Li47N11Te7 (No. 8)
functional: HSE06
calculated Eg^dir: 3.12 eV

Zn2SiS4 (No. 31)
functional: r2SCANh
calculated Eg^dir: 4.30 eV
density ρ: 3.29 g/cm^3
decomposition energy (negative if stable): 15 meV per atom

silver bismuth selenide (AgBiSe2) (No. 156)
functional: r2SCAN+rVV10
calculated Eg^dir: 0.89 eV

alpha-calcium pentafluoroaluminate
functional: HSE06
calculated Eg^dir: 9.56 eV
density ρ: 2.91 g/cm^3
decomposition energy (negative if stable): -7 meV per atom

BiCuOSe (P4/nmm)
functional: HSE06
calculated Eg^dir: 1.27 eV
density ρ: 8.83 g/cm^3
decomposition energy (negative if stable): -43 meV per atom
observed: density 8.9 g/cm³ (298 K, theoretical density from cell)

BaPbCu4O4 (No. 13)
functional: HSE06
calculated Eg^dir: 2.35 eV

cesium strontium chloride (CsSrCl3) (No. 127)
functional: HSE06
calculated Eg^dir: 6.67 eV

indium(I) bromide (InBr) (No. 141)
functional: HSE06
calculated Eg^dir: 1.63 eV
observed: InBr (Cmcm): smallest direct gap 2.33 eV (2 K, polarised reflection)

K2SrWO5 (No. 63)
functional: r2SCAN
calculated Eg^dir: 3.81 eV

Pb2TiTcO6 (No. 7)
functional: r2SCAN+U
calculated Eg^dir: 1.56 eV

TlAu2SeBr (No. 11)
functional: HSE06
calculated Eg^dir: 1.70 eV

corundum-type thulium sesquisulfide
functional: HSE06
remark: 4f levels left out
calculated Eg^dir: 3.74 eV

CaSm2BeO5 (No. 26)
functional: HSE06
remark: 4f levels left out
calculated Eg^dir: 5.67 eV

K2MgSnS4 (I-4)
functional: HSE06
calculated Eg^dir: 3.59 eV

KLiO2 (No. 194)
functional: HSE06
calculated Eg^dir: 3.51 eV

LaZrSbO6 (No. 182)
functional: HSE06
calculated Eg^dir: 5.45 eV